Calculated properties

HfMoS3Te [P3m1], -0.8% biaxial strain in the (0001) plane by LDA → density of states within about 0.2 eV of the Fermi level 0.314 states/eV per atom, energy relative to the unstrained cell 1.924 meV/atom, mean in-plane stress, positive in tension -1.805 GPa
BaCl2H2Sr [P4mm] by r2SCAN → energy of formation -1.83 eV per atom
α-Al2O3, P_{i}, under the most favorable growth conditions for the defect by r²SCAN with HSE06 band edges → formation energy with Fermi level at valence band top (charge 0) 11.61 eV, formation energy with Fermi level at valence band top (charge -1) 16.16 eV
BiLaO2S [P3m1] by r2SCAN → quadrupole coupling size (Bi) 76.1 MHz, highest NQR line (Bi) 12.7 MHz, field gradient Vzz (S) 1.84 ×10²¹ V/m², field gradient's asymmetry (S) 0.00, quadrupole coupling size (S) 3.09 MHz, highest NQR line (S) 1.55 MHz
Ga2Zr [P6/mmm] by LDA → lowest optical phonon at the zone centre (negative if imaginary) 28.90 cm⁻¹
BaPt2As [I-42d] by PBEsol (remark: without LO-TO splitting) → top optical phonon 324 cm⁻¹
Au2CuTaTe4 [P31] by HSE06 → calculated least direct gap 1.88 eV
MgO4W [I41/amd] by r2SCAN → volume 12.7 Å³ per atom [experimental value: MgO4W (P2/c): volume = 10.98 Å³/atom (diffraction)]
film of P42/mmc PtS(101) on Pm-3m BaSnO3(110) by r²SCAN+rVV10 → work of separation 1.02 J/m², shortest distance across 1.58 Å, interface dipole 0.289 eV
AlBInSb3 [Pmn21] by r2SCAN → energy of formation 0.09 eV per atom
Ag3Au7Sn2 [P2/m], In_{Sn}, substituted fraction x = 1/4 by LDA (remark: doubtful: it includes the strain energy of another functional's geometry) → substitution energy -0.25 eV
BaMg3N4Ti [Cm], K_{Ba} by r²SCAN with HSE06 band edges (remark: further charges may be stable) → emission width at 300 K (electron capture at charge 0) 0.44 eV
ClNdTe [P4/nmm] by r²SCAN+SOC (remark: The undoped crystal's own electrons and holes change the coefficient by 10 μV/K or more up to 10¹⁸ per cm³ at 600 K and up to 10¹⁹ at 900 K, and the second set's often at heavier doping and lower temperature too. Those values hang on the gap, and on giving electrons and holes the same relaxation time. r2SCAN usually makes a gap too narrow. In the DFT code and without spin-orbit coupling, HSE06 gives these bands a gap of 1.00 eV) → undoped conductivity over relaxation time (300 K) 0.00027 ×10¹⁸ per Ω m s, undoped conductivity over relaxation time (600 K) 0.050 ×10¹⁸ per Ω m s, undoped conductivity over relaxation time (900 K) 0.36 ×10¹⁸ per Ω m s
BiHfSbZr [P-6m2] by r²SCAN+rVV10 → unscreened plasma energy of free electrons 2.31 eV, least unscreened plasma energy over polarisations 1.82 eV, lowest plasmon 17.05 eV, sunlight absorbed by an opaque piece 48 %, daylight through a 10 nm film 30 %, width of hyperbolic range 0.00 eV
InNaSe2 [R-3m] by RPBE → energy of formation -0.75 eV per atom
Ni3PaO6 [R3] by r²SCAN+U → energy above hull 118 meV/atom, density 7.60 g/cm³, formation energy with spin-orbit coupling -2.026 eV/atom